Al5Ta3 (Cmmm) was studied in DFT-r2SCAN, where its ε2 at 0.5 eV excluding the intraband (Drude) term equals 95, its ε2 at 0.75 eV excluding the intraband (Drude) term equals 56, its ε2 at 1 eV excluding the intraband (Drude) term equals 46, its ε2 at 1.25 eV excluding the intraband (Drude) term equals 32, its ε2 at 1.5 eV excluding the intraband (Drude) term equals 23 and its ε2 at 2 eV excluding the intraband (Drude) term equals 19.

FeOF (Pnma) was studied in r2SCAN+U, where its largest sphere-integrated spin magnetisation equals 3.86 μB and its energy by which the best altermagnetic configuration is favored over the best non-altermagnetic one equals -8.9 meV per magnetic atom. When FeOF (P42/mnm) is measured, the ordered moment is 4.8 μB (for Fe, 4.2 K).

Within r2SCAN+rVV10, Hf2LiNa3Te6 (C2/m) is found to have a calculated smallest direct band-gap energy Eg,dir of 1.28 eV and a bandgap calculated with spin–orbit coupling (SOC) of 0.72 eV.

Within r2SCAN+rVV10, RbCdInCl6 (P312) is found to have an E_above_hull of 15 meV per atom, an atomization energy per atom of 3.07 eV atom⁻¹ and a ρ of 3.17 g/cm³.

Within DFT-HSE06, NbCuF6(110) surface (Fm-3m) (2 F termination above CuNbF2, from the bulk band edges) is found to have a surface IP of 6.18 eV.

SmRh(100) (Pm-3m) on a BaTe(100) (Fm-3m) substrate was studied in r2SCAN+rVV10, where its minimum atom–atom distance between film and substrate equals 2.76 Å and its interface dipole equals 1.16 eV.

Within DFT-r2SCAN, cubic spinel zinc germanate is found to have a bulk modulus of 195 GPa. In the lab, Zn2GeO4 (R-3) shows a bulk modulus of 117.8 GPa (powder, 295 K, synchrotron X-ray diffraction in a diamond anvil cell).

Within DFT-r2SCAN, CaSrAs2O7 (P-1) is found to have an elastic constant C24 of -2.2 GPa, an elastic constant C25 of -2.1 GPa, an elastic constant C26 of -12.7 GPa, an elastic constant C34 of 8.9 GPa, an elastic constant C35 of -7.3 GPa and an elastic constant C36 of -0.8 GPa.

Ba2BiSbO6(01-12) (R-3) on a Cu2CdGeTe4(001) (I-42m) substrate was studied in r2SCAN+rVV10, where its minimum atom–atom distance between film and substrate equals 1.90 Å.

WZ aluminum arsenide was studied in r2SCAN shifted to the HSE06 gap, where its calculated absorption onset relative to the band gap equals 0.58 eV, its energy at which direct absorption first reaches 10 per micrometre equals 3.61 eV, its direct optical absorption coefficient α at λ = 589 nm equals 0.00 per μm and its maximum theoretical PV efficiency for a 0.5-micrometer-thick absorber (direct absorption only) equals 4.0 %.

Ir3Y5 (P6_3/mcm) was studied in DFT-r2SCAN, where its average Bader volume per Y atom equals 16.8 Å^3 and its average Bader volume per Ir atom equals 34.4 Å^3.

Within Meep, on r2SCAN, Fe3ZrSi2 (C2/m) is found to have a wire grid polarizer contrast ratio at 193 nm of 23.6 dB and a 193 nm transmittance as a wire-grid polarizer of 29 %.

ZnIrTaMg (F-43m) was studied in optB88-vdW, where its lowest zone-center optical phonon frequency (negative if imaginary) equals 107.6 cm⁻¹.

Sc4CoAl3 (P4/mmm) was studied in DFT-r2SCAN, where its unscreened intraband plasma energy equals 3.25 eV, its lowest principal unscreened plasma frequency equals 2.64 eV, its ħω of the lowest plasmon equals 14.45 eV, its solar absorptivity of the opaque material equals 46 %, its fraction of daylight transmitted by a 10-nm-thick film equals 19 % and its hyperbolic window width equals 0.00 eV.

Within r2SCAN with spin–orbit coupling, Sb2OSe2 (C2/m) (remark: The undoped crystal's own electrons and holes change the coefficient by 10 μV/K or more up to 10¹⁹ per cm³ at 900 K, and the second set's often at heavier doping and lower temperature too. Those values, of which some even have their sign reversed, hang on the gap, and on giving electrons and holes the same relaxation time. r2SCAN usually makes a gap too narrow. HSE06 gives these bands a gap of 1.35 eV) is found to have an undoped Seebeck coefficient α at 600 K (scattering rate ∝ DOS) of -920 μV/K and an undoped Seebeck coefficient α at 900 K (scattering rate ∝ DOS) of -653 μV/K.

Al4P3As (R3m) was studied in DFT-r2SCAN, where its lowest zone-center optical phonon frequency (negative if imaginary) equals 74.92 cm⁻¹, its lattice thermal conductivity at 300 K, averaged over x, y and z equals 58.17 W/mK, its basal-plane (⊥ c) lattice thermal conductivity at T = 300 K equals 69.82 W/mK and its Tr(κL)/3 at 300 K with zero isotopic mass variance equals 58.17 W/mK.

Within DFT-r2SCAN, PtPdMo (Imm2) is found to have a V/N of 14.9 Å3/atom.

Zn5Ir2Rh (I4/mmm) was studied in DFT-r2SCAN, where its unscreened intraband plasma energy equals 4.67 eV, its lowest principal unscreened plasma frequency equals 3.84 eV, its ħω of the lowest plasmon equals 14.12 eV, its plasmonic quality factor −ε1/ε2 at 633 nm equals 0.11, its solar absorptivity of the opaque material equals 38 % and its fraction of daylight transmitted by a 10-nm-thick film equals 22 %.

A nitrogen-site vacancy (V(N)) in cubic copper(I) nitride was studied in r2SCAN with HSE06 band edges, where its transition level ε(1+/0) measured from the VBM equals 0.85 eV and its transition level ε(1+/0) measured down from the CBM equals 0.02 eV.

Within Eliashberg theory (on r2SCAN's linear response, with PBEsol's spin-orbit correction), Al4HfC4 (P-3m1) is found to have a linear specific heat coefficient γel (r2SCAN, incl. any SOC correction) of 2.32 mJ/(mol K²), a superconducting transition temperature from anisotropic Eliashberg theory in r2SCAN, including any correction for spin-orbit coupling of 0.1 K, a λ of 0.26, a Tc from the isotropic Eliashberg equations using r2SCAN with any SOC correction applied of 0.0 K, a λep⟨(ħω)²⟩ in r²SCAN, including any correction for spin–orbit coupling of 585 meV² and a logarithmic average phonon frequency ω_log of 33.3 meV.

Zn2Ga2O5 (P63/mmc) was studied in DFT-r2SCAN, where its formation energy per atom equals -1.84 eV atom⁻¹.

Ga3Pd2NiSc3 (P-62m) was studied in DFT-r2SCAN, where its bulk modulus equals 119 GPa.

Rb3Ba2US6 (C2/m) was studied in r2SCAN+rVV10, where its E_above_hull equals 0.0 meV per atom, its atomization energy per atom equals 4.53 eV atom⁻¹, its ρ equals 4.21 g/cm³ and its ΔHf (incl. SOC) equals -1.923 eV atom⁻¹.

Within DFT-PBEsol, Fe2SrS4 (I4/m) (remark: without LO-TO splitting) is found to have a highest Γ-point phonon frequency of 434 cm⁻¹.

HfInSr2O6 (P2_1/c) was studied in DFT-r2SCAN, where its density of electronic states at εF equals 0.65 per eV per atom.

Bi3SbSe3 (P2_1/m) was studied in r2SCAN+rVV10, where its energy separation between the two highest valence bands equals 0.08 eV.

Within r2SCAN+U, dysprosium manganite (Pnma) is found to have a V/N of 11.3 Å3/atom. Experiment gives it a volume of 11.38 Å³/atom (diffraction).

Au3Pt2Sr8 (Cmmm) was studied in DFT-r2SCAN, where its reflectivity (450 nm) equals 40 %, its reflectivity (550 nm) equals 57 %, its reflectivity (633 nm) equals 65 % and its reflectivity (650 nm) equals 66 %.

AlMg2AgS4 (Pmn2_1) was studied in r2SCAN+rVV10, where its magnetic moment per atom equals 0.00 μB per atom.

Rb2TbHoO4 (P2/m) was studied in DFT-r2SCAN, where its energy separation between the two highest valence bands equals 0.00 eV.

PbGe8Si3 (P3m1) was studied in GFN1-xTB (tight binding), where its V/N equals 25.1 Å3/atom.

Ni14GeSi (P4/mmm) was studied in DFT-r2SCAN, where its nearest-neighbour spacing d(Ni–Ni) equals 2.45 Å, its NN Ni–Si separation equals 2.46 Å and its NN Ni–Ge separation equals 2.48 Å.